## Bi2GeO5 (space group Cm, no. 8)
DFT (r2SCAN) results
electric field gradient V_zz at Bi: -42.8 ×10²¹ V/m²
bismuth electric field gradient (EFG) asymmetry parameter: 0.58
abs(C_Q) for Bi: 436 MHz
highest pure quadrupole resonance frequency of bismuth: 70.7 MHz
electric field gradient V_zz at Ge: 7.20 ×10²¹ V/m²
germanium electric field gradient (EFG) asymmetry parameter: 0.39

## weberite-type La3TaO7 (space group Cmcm), -0.5% uniaxial strain along [100]
evGW0@r²SCAN results
theoretical E_g^dir: 5.729 eV
measured: unstrained La3TaO7 (orthorhombic weberite, Cmcm): band gap = 4.6 eV

## CeBaK2Se4 (space group P2/m, no. 10)
r²SCAN+rVV10 results
hole effective mass perpendicular to the bc plane: 0.65 m_e
hole mass along the b-axis: 1.6 m_e
hole effective mass along c: 2.3 m_e

## In3Ir2Ba (space group P6/mmm, no. 191)
r²SCAN+rVV10 results
volume: 23.2 Å^3/atom

## BaSi2O2N2 (space group Cmc21, no. 36)
DFT (r2SCAN) results
n_a: 1.876
index of refraction for b-polarized light: 1.882
n_c: 1.925

## Na4BrCl3 (space group Pm-3m, no. 221)
hybrid DFT (HSE06) results
theoretical E_gap: 6.19 eV

## MnGeO5B (space group P-1, no. 2)
r²SCAN+U results
remark: the magnetic order is undecided
total magnetic moment per atom: 0.50 Bohr magnetons per atom

## caesium tin chloride (space group R3c, no. 161)
r²SCAN+rVV10 results
ΔE_f: -1.71 eV atom⁻¹

## AlPd4Sc3 (space group I4/mmm, no. 139)
DFT (r2SCAN) results
shear elastic modulus: 35.1 GPa
Young's modulus (Y): 96.6 GPa
Poisson ratio: 0.38
mass density: 7.20 g/cc
bulk modulus −V(∂P/∂V): 130 GPa
universal anisotropy index (5G_V/G_R + K_V/K_R − 6): 0.22

## C10H16N2Se2 (space group P-1, no. 2), at a pressure of 1 GPa
HSE06+BSE results
exciton binding energy (lowest direct state): 1.082 eV
excitation energy of the lowest-lying bright excitonic state: 2.755 eV

## VCoKCl6 (space group C2, no. 5)
r²SCAN+U+rVV10 results
E above hull: 15 meV per atom
mass density: 2.60 g/cc

## PuFr3F7 (space group Cm, no. 8)
DFT (r2SCAN) results
effective DOS N_v (T = 300 K): 1.7e+21 per cm³
energy offset ΔE to the next same-spin valence band: 0.01 eV
absolute VBM↑–VBM↓ separation: 1.71 eV

## Bi2Sb2STe5 (space group R3m), +2% uniaxial strain along [11-20]
PBEsol0 results
theoretical E_g^dir: 1.191 eV

## Gd3AlC (space group Pm-3m)
hybrid DFT (HSE06) results
remark: without LO-TO splitting
highest-frequency Γ mode without LO–TO splitting: 264 cm⁻¹

## stannic iodate (space group P-1, no. 2), v_O, crystallographic site 2i, (x, y, z) = (0.27, 0.14, 0.55)
r²SCAN+rVV10 with HSE06 band edges results
remark: further charges may be stable
spectral width of the emission at T = 300 K (e⁻ capture, initial q = +2): 0.65 eV

## Y8NSe4S3 (space group R-3m)
DFT (r2SCAN) results
electric field gradient V_zz at N: 0.14 ×10²¹ V/m²
nitrogen electric field gradient (EFG) asymmetry parameter: 0.00
abs(C_Q) for N: 0.067 MHz
highest pure quadrupole resonance frequency of nitrogen: 0.050 MHz
electric field gradient V_zz at S: 1.07 ×10²¹ V/m²
sulfur electric field gradient (EFG) asymmetry parameter: 0.62

## NiScY (space group C2/m, no. 12)
DFT (r2SCAN) results
ΔE_f: -0.26 eV atom⁻¹

## Tb2MgGe2 (space group P4/mbm), holes
r²SCAN + spin-orbit coupling results
remark: The undoped crystal's own electrons and holes change the coefficient by 10 μV/K or more up to 10²¹ per cm³ at 300 K, up to 10²¹ at 600 K and up to 10²¹ at 900 K, and the second set's often at heavier doping and lower temperature too. Those values hang on the overlap, and on giving electrons and holes the same relaxation time. r2SCAN can close a real gap. In the DFT code and without spin-orbit coupling, HSE06 gives these bands no gap
thermopower S with 1e+18 carriers/cm³ at 300 K: 3 uV/K
thermopower S with 1e+19 carriers/cm³ at 300 K: 3 uV/K
thermopower S with 1e+20 carriers/cm³ at 300 K: 3 uV/K
thermopower S with 1e+21 carriers/cm³ at 300 K: 2 uV/K

## barium orthothiosilicate (space group P21/c, no. 14)
hybrid DFT (HSE06) results
theoretical smallest direct band-gap energy E_g,dir: 4.14 eV
theoretical band gap including spin-orbit coupling: 4.01 eV

## corundum-type Ta2Mg4O9
a hybrid's calculation of manganese's light (HSE06 ΔSCF on r²SCAN+U's structure, scaled to measurement) results
luminescence energy of divalent manganese: 1.65 eV

## ZnVTi (space group P21/m, no. 11)
DFT (r2SCAN) results
Ti 3d PDOS at E_F (states/eV/Ti atom): 0.64
V 3d PDOS at E_F (states/eV/V atom): 0.49
Zn 3d PDOS at E_F (states/eV/Zn atom): 0.011

## InTl2NaBr6 (space group R-3, no. 148)
DFT (r2SCAN) results
r²SCAN bandgap excluding SOC: 2.79 eV

## ZrCr2Ba3O9 (space group C2, no. 5)
r²SCAN+U results
dE_g/dP: -6.4 meV/GPa
theoretical derivative of the band gap with respect to ln V: 0.96 eV
theoretical direct-gap volume deformation potential a_V: 0.92 eV
logarithmic volume derivative of the magnetic moment: 0.43
bulk modulus −V(∂P/∂V): 151 GPa

## Nb2Mg4O9(0001) slab (space group P-3c1, no. 165), terminated by Mg over 3 O
DFT (r2SCAN) results
mean tensile surface stress (τ_11 + τ_22)/2: -3.1 N/m